Calculated properties

formula, space group, system, theory, remark, result, measured
rock-salt TiN, Fm-3m, "Pd substituting for Ti, 3.7% Pd", HSE03, "doubtful: the cells may differ in a second way, such as a distortion that only some of them made, so their differences needn't come from the stated change", DOS near EF (about ±0.4 eV) 0.286 states/eV per atom, -
niobium vanadium gallium carbide Nb₃VGa₂C₂, P3m1, "Ge_Ga defect (next to 6 Ga, 3 Nb and 3 V), site fraction 1/8", r2SCAN, -, DOS near EF (about ±0.4 eV) 0.451 states/eV per atom, -
Co2B, I4/mcm, spins ferromagnetic, AM05, -, DOS near EF (about ±0.4 eV) 1.049 states/eV per atom; spin polarisation in the vicinity of the Fermi level -51.07 %; maximum spin magnetic moment on a single atom 1.027 μ_B, "Co2B (I4/mcm): ordered moment 0.81 μB (single crystal, for Co, magnetometry)"
copper(III) oxide (Cu₂O₃), Cmmm, "Cuᵢ[0] defect, supercell size: 30 atoms", r2SCAN+rVV10, -, DOS near EF (about ±0.4 eV) 0.389 states/eV per atom; spin polarisation in the vicinity of the Fermi level -21.73 %; net spin magnetic moment per cell 8.17 μ_B; maximum spin magnetic moment on a single atom 0.751 μ_B, -
Ca₄TeSI₂, P2/m, -, LDA, -, DOS near EF (about ±0.4 eV) 0.443 states/eV per atom, -
intermetallic Al₈CoPtNi₂, C2/m, -, r2SCAN, -, DOS near EF (about ±0.4 eV) 0.310 states/eV per atom; highest phonon frequency at q = 0 for the cell used in the calculation 389.1 cm^-1, -
intermetallic HfPdIn, P31m, -, HSE03, -, DOS near EF (about ±0.4 eV) 0.365 states/eV per atom, -
yttrium manganese germanide Y₃Mn₂Ge₇, P2/m, "Va_Mn[0] defect, supercell size: 24 atoms", LDA, -, DOS near EF (about ±0.4 eV) 0.710 states/eV per atom; spin polarisation in the vicinity of the Fermi level -1.90 %; net spin magnetic moment per cell 1.869 μ_B; maximum spin magnetic moment on a single atom 1.855 μ_B, -
barium gold germanide Ba₄Au₅Ge₃, Cm, "Va_Ba[0] defect (next to 6 Au, 1 Ba and 6 Ge), supercell size: 36 atoms", optB88-vdW, -, DOS near EF (about ±0.4 eV) 0.421 states/eV per atom, -
intermetallic TaNiPt, C2/m, pressurized to 6 GPa, HSE06, "doubtful: the average over energy may be far from the value at the Fermi level itself, and can even change the other way", DOS near EF (about ±0.4 eV) 0.291 states/eV per atom, -
Fe5CoNi6, Immm, on the lattice of Fe5CoPt6, r2SCAN, -, DOS near EF (about ±0.4 eV) 0.724 states/eV per atom; spin polarisation in the vicinity of the Fermi level -59.96 %; maximum spin magnetic moment on a single atom 3.339 μ_B, -
Nb₂CN, P3̄m1, +0.75% equibiaxial strain in (101̄0), PBEsol, -, DOS near EF (about ±0.4 eV) 0.400 states/eV per atom; strain energy 2.328 meV/atom; average in-plane stress (tensile positive) 4.812 GPa, -
barium indium nitride BaInN, P4/nmm, -, r2SCAN+SOC, -, DOS near EF (about ±0.4 eV) 0.212 states/eV per atom, -
intermetallic PtCd₁₅, P6̄m2, -, optB88-vdW, -, DOS near EF (about ±0.4 eV) 0.259 states/eV per atom, -
intermetallic Zr₂TiRe₈Al, P3m1, -, LDA, -, DOS near EF (about ±0.4 eV) 0.813 states/eV per atom, -
Li3MgMo2Pd18, I4mm, -, PBEsol, -, DOS near EF (about ±0.4 eV) 0.888 states/eV per atom, -